First-principles data

| crystal | symmetry | system | functional | result | measured |
|---|---|---|---|---|---|
| Y$_3$Rh$_7$P$_4$ | No. 12 | - | r²SCAN | mean Y Bader volume 13.4 Å3; mean Rh Bader volume 17.0 Å3; mean P Bader volume 15.2 Å3 | - |
| ZnH$_2$P$_2$O$_7$ | No. 15 | - | r²SCAN | CBM effective mass 0.47 mₑ | - |
| CoRh3Bi4P4 | P1 | - | r²SCAN | longest P bond length in the first coordination shell 2.363 angstrom | - |
| BaZn$_2$GeSi | No. 107 | - | r²SCAN | density of electronic states at ε$_F$ 0.16 per eV per atom | - |
| Ca3B2N4 | Immm | - | r²SCAN | energy spacing of the two uppermost valence bands 0.79 eV | - |
| SnZrTiSe6 | Cm | - | PBEsol+DMFT | highest long-lived on-site d-electron moment in the paramagnetic (PM) phase 0.000 Bohr magnetons; largest equal-time local magnetic moment of any d shell 1.447 Bohr magnetons | - |
| YAuZnIn | No. 216 | - | r²SCAN | density of electronic states at ε$_F$ 0.27 per eV per atom | - |
| SrO$_2$ | No. 205 | - | vdW-DF-C09 | mean atomic volume 15.7 Å³ per atom | SrO2 (I4/mmm): volume 13.76 Å³/atom (diffraction) |
| α-B2O3 | P3121 | - | r²SCAN | net magnetic moment μ 0.00 Bohr magnetons per atom | - |
| La$_5$Si$_4$ | No. 92 | (001) face, top layer a half-occupied layer of La, then Si | r²SCAN | mean surface energy γ 0.92 J/m^2; mean tensile surface stress averaged over in-plane directions -0.4 N/m | - |
| LaYRh$_2$In$_4$ | No. 12 | - | LDA | computed band gap E$_g$ 0.00 eV | - |
| BaLaPt$_8$B$_2$ | No. 191 | - | r²SCAN | magnitude of the La quadrupole coupling constant 92.8 MHz; highest-frequency La NQR line 19.9 MHz; quadrupole asymmetry parameter for boron 0.00 | - |
| Hf$_2$TiInC | No. 123 | - | PBEsol | formation energy -0.56 eV/atom | - |
| Zr$_2$Fe | No. 140 | - | r²SCAN | Zr-site V$_{zz}$ -9.21 ×10²¹ V/m²; quadrupole asymmetry parameter for zirconium 0.27; magnitude of the Zr quadrupole coupling constant 39.2 MHz; highest-frequency Zr NQR line 11.6 MHz; Fe-site V$_{zz}$ -3.23 ×10²¹ V/m²; quadrupole asymmetry parameter for iron 0.00 | - |
| Bi4Te | P3m1 | - | r2SCAN+rVV10 | formation energy -0.07 eV/atom | - |
| MoRu$_2$ | No. 194 | - | r2SCAN-L | density of states N(E) averaged over approximately E$_F$ ± 0.2 eV 0.963 states/eV per atom | - |